The measured ionization energy of promethium is 5.58 eV.

Tables give the ionization energy of samarium as 5.64 eV.

The element europium has an ionization energy of 5.67 eV.

For gadolinium, the ionization energy is 6.15 eV.

The measured ionization energy of terbium is 5.86 eV.

For dysprosium, the ionization energy is 5.94 eV.

The element holmium has an ionization energy of 6.02 eV.

The ionization energy of erbium is 6.11 eV.

The element thulium has an ionization energy of 6.18 eV.

The ionization energy of ytterbium is 6.25 eV.